Q: What does GGA-PBEsol give for tetragonal caesium perrhenate in I4_1/amd?
A: The static εr is 6.6.

Task: estimate the r2SCAN+rVV10 result for HgPt4S5 in P2/c.
Answer: static εr 15.5

Task: estimate the GGA-PBE result for SnSi7C8 in Pm (+4.5% shear strain between [010] and [001]).
Answer: static εr 11.1

Task: estimate the GGA-PBEsol result for Sn2GeSiO8 in P2/m.
Answer: static εr 13.6

Task: estimate the GGA-PBE result for MgO2Zn in R3m.
Answer: static εr 7.8

Task: estimate the r²SCAN result for Al3Ga2InN6 in P31m.
Answer: static εr 9.4

Q: What does GGA-PBEsol give for CsCl-type CsI in Pm-3m?
A: The static εr is 7.8.
In experiments on it, the static permittivity is 6.31.

Task: estimate the r²SCAN result for F6KO5Ta3 in P-62m.
Answer: static εr 26.3

Q: What does GGA-PBE give for zinc telluride (ZnTe) (+0.5% biaxial strain in the (001) plane) (remark: doubtful)?
A: The static εr is 12.2.
As measured, unstrained ZnTe (F-43m) has a static permittivity of 10.1 (300 K).

Task: estimate the r²SCAN result for CsNaAc2O4 in P63/mmc.
Answer: static εr 20.4

Task: estimate the GGA-PBE result for B8 baria (+1% biaxial strain in the (0001) plane) (remark: doubtful).
Answer: static εr 34.2
Experiment gives unstrained BaO (Fm-3m) a static permittivity of 31.1 (two-terminal capacitance at 1 MHz).

Q: What does GGA-PBEsol give for rubidium chloride (RbCl) in Pm-3m?
A: The static εr is 7.7.
Measurements on RbCl (Fm-3m) find a static permittivity of 5 (at 2 MHz).

Q: What does GGA-PBEsol give for corundum-type In2O3 in R-3c (remark: doubtful)?
A: The static εr is 12.9.

Task: estimate the r2SCAN+rVV10 result for S28Ti9Zr5 in P2/m.
Answer: static εr 78.0

Task: estimate the r2SCAN+rVV10 result for LiPO3 in P64.
Answer: static εr 4.7

Task: estimate the r²SCAN result for ScTiTaO6 in Pc.
Answer: static εr 29.3

Q: What does r2SCAN+rVV10 give for Th3N4 in R-3m?
A: The static εr is 47.9.

Task: estimate the r²SCAN result for Cu2ZnBr4 in P-42m.
Answer: static εr 6.5

Task: estimate the GGA-PBE result for Ge5N8Si in I-4.
Answer: static εr 11.6

Task: estimate the PBE+D3(BJ) result for ZrCl4 in P2/c (-3% uniaxial strain along [010]).
Answer: static εr 6.3

Q: What does GGA-PBEsol give for A-type scandium sesquioxide?
A: The static εr is 25.9.
Experimentally, Sc2O3 (phase not stated) has a static permittivity of 14 (single crystal, 298 K, 50 Hz to 50 kHz).

Q: What does r²SCAN give for calciotantite (CaO11Ta4)?
A: The static εr is 37.7.
In the lab, it shows a static permittivity of 52.3 (along c, LCR meter).

Q: What does GGA-PBEsol give for AuKNa2O2 in I4mm?
A: The static εr is 8.4.

Q: What does r²SCAN give for Al3GaIn2N6 in P31m?
A: The static εr is 9.7.

Q: What does GGA-PBE give for BiLiTe2 in R-3m (remark: doubtful)?
A: The static εr is 120.1.

Task: estimate the r²SCAN result for lithium zinc vanadate (LiZnVO4) in Cmcm.
Answer: static εr 12.5
Experiment gives LiZnVO4 (R-3) a static permittivity of 7.6 (microwave dielectric measurement).

Q: What does GGA-PBEsol give for Al3Ga2InP6 in Cm?
A: The static εr is 11.8.

Task: estimate the HSE result for orthorhombic lanthanum gallium oxide in Pnma.
Answer: static εr 26.0
Measurements on it find a static permittivity of 25 (orthorhombic, at 1 MHz).

Task: estimate the r²SCAN result for Cu2NaS4Sb in I-42m.
Answer: static εr 11.4

Q: What does GGA-PBEsol give for B3 aluminum monophosphide?
A: The static εr is 10.5.
Experimentally, AlP (F-43m) has a static permittivity of 9.8 (compilation).

Task: estimate the r2SCAN+rVV10 result for CsTe3YZn in Cmcm.
Answer: static εr 11.2

Task: estimate the r²SCAN result for FeP4Si4 in P1.
Answer: static εr 18.0